Computed values

ordered SnSe₀.₅S₀.₅ (P2₁/m); HSE06; computed minimum direct band gap: 1.08 eV
BeZn2S3 (P3m1); PBEsol; Θ_D (elastic): 419.7 K
Co3 Ga1 (Pm3̄m); r2SCAN; volume: 11.6 Å³/atom
Cs1 F3 Sn1 (Pnma); r2SCAN; ρ_calc: 4.58 g/cm³; E_hull (compound itself excluded from the hull): 10 meV/atom; cohesive energy: 4.02 eV/atom
Hf1 N1 (P6₃/mmc); PBEsol; computed band-gap energy: 0.00 eV [experiment: Hf1 N1 (Fm-3m): band gap 0 eV (a metal, no gap)]
Fe4 Li11 N8 (C2); r2SCAN (remark: the magnetic order is undecided); net magnetization: 0.00 μB per atom
P1 Ru1 V1 (Pnma); r2SCAN, from the Fermi surface; mean free-carrier plasma frequency ω_pl: 1.30 eV
SrGa2O4 (P21); r2SCAN; net magnetization: 0.00 μB per atom
P2 Rh2 Tb1 (P4/nmm); r2SCAN; ρ_calc: 8.91 g/cm³; E_hull (compound itself excluded from the hull): 49 meV/atom; density of states at the Fermi level: 0.44 per eV per atom
YTa2B2 (Cmmm); r2SCAN; volume: 15.0 Å³/atom
In(NH3)(NH2)F2 (Cm); HSE06+D3; enthalpy of formation: -1.03 eV/atom
As4 Ba1 Mn4 Sr1 (P4/mmm); r2SCAN; ρ_calc: 5.47 g/cm³; E_hull (compound itself excluded from the hull): 4 meV/atom; cohesive energy: 3.78 eV/atom